First-principles data

Within r2SCAN+U+rVV10, C8H14CoO12 (P-1) is found to have a net magnetization of 0.12 T.
Ti3CrB4 (titanium chromium boride) (Pm) was studied in r²SCAN, where its net magnetization equals 0.076 T and its Fermi-level spin polarization equals -15 %.
Hg2IrF6 (mercury iridium fluoride) (P42/mnm) was studied in r2SCAN+rVV10, where its net magnetization equals 0.066 T.
Within r2SCAN+U, Sr3Co2RuO9 (P1) is found to have a net magnetization of 0.13 T and a Fermi-level spin polarization of 100 %.
Within r²SCAN, intermetallic TiV3Fe4 (P4/mmm) is found to have a net magnetization of 0.32 T and a Fermi-level spin polarization of 20 %.
Within r²SCAN, intermetallic YMgFe4 (F-43m) is found to have a net magnetization of 1.13 T and a Fermi-level spin polarization of -49 %.
PuC10O2N2H10Cl4 (P-1) was studied in r2SCAN+rVV10, where its net magnetization equals 0.064 T.
Within r²SCAN, UAuSb2 (uranium gold antimonide) (P4/nmm) is found to have a net magnetization of 0.31 T and a Fermi-level spin polarization of 64 %. Experiment gives it a saturation moment per atom of 0.2 μB (1.9 K, spontaneous magnetization).
SnCeOSe2 (P4/nmm) was studied in r2SCAN+rVV10, where its net magnetization equals 0.060 T and its Fermi-level spin polarization equals 79 %.
intermetallic Ba5Pt2Sn (I4/mcm) was studied in r²SCAN, where its net magnetization equals 0.010 T and its Fermi-level spin polarization equals -7 %.
LiMoO2 (lithium molybdenum oxide) (R-3m) was studied in r2SCAN+U, where its net magnetization equals 0.00 T and its energy of the lowest non-ferromagnetic order relative to the ferromagnetic state equals -228 meV per magnetic atom.
Within r2SCAN+rVV10, C4H14F6N2O6P2U2 (P21/c) is found to have a net magnetization of 0.13 T.
Within r2SCAN+U+rVV10, C12H18MnO14S2 (P-1) is found to have a net magnetization of 0.13 T.
Within r²SCAN, intermetallic Hf2ZrCo (P4/mmm) is found to have a net magnetization of 0.18 T and a Fermi-level spin polarization of -5 %.
CrAmS3 (chromium americium sulfide) (Pnma) was studied in r²SCAN, where its net magnetization equals 1.11 T and its Fermi-level spin polarization equals 97 %.
intermetallic Y2MnGa6 (Fm-3m) was studied in r²SCAN, where its net magnetization equals 0.18 T and its Fermi-level spin polarization equals 1 %.